Experimental results

In the laboratory, Cs2SnI2Cl2 (I4/mmm, 14 atoms per cell, single crystal, 293 K, single-crystal X-ray diffraction) shows a volume of the conventional unit cell of 590.6 Å³.
In the laboratory, FeTe (C38, P4/nmm, 4 atoms per cell) shows a volume of the conventional unit cell of 92.19 Å³.
According to lab measurements, Eu5Pb3 (W5Si3 type, I4/mcm, 32 atoms per cell, powder, X-ray diffraction) has a volume of the conventional unit cell of 1080 Å³.
According to lab measurements, Zr5Te4 (I4/m, Z = 2, 293 K, diffraction) has a volume of the conventional unit cell of 445.3 Å³.
In the laboratory, Li2In2GeS6 (Cc, 44 atoms per cell, 296 K, diffraction) shows a volume of the conventional unit cell of 980.7 Å³.
In the laboratory, Pt3Te4 (trigonal layered mitrofanovite, R-3m, hexagonal axes, Z = 3, single crystal, hexagonal setting, synchrotron X-ray diffraction) shows a volume of the conventional unit cell of 488.1 Å³.
According to lab measurements, ZnH8C6N2Cl2O2 (Pc, Z = 2, 296 K, diffraction) has a volume of the conventional unit cell of 506.1 Å³.
According to lab measurements, Ba2ZnTeO6 (R-3m, hexagonal axes, 60 atoms per cell, powder, 295 K, X-ray diffraction) has a volume of the conventional unit cell of 842.7 Å³.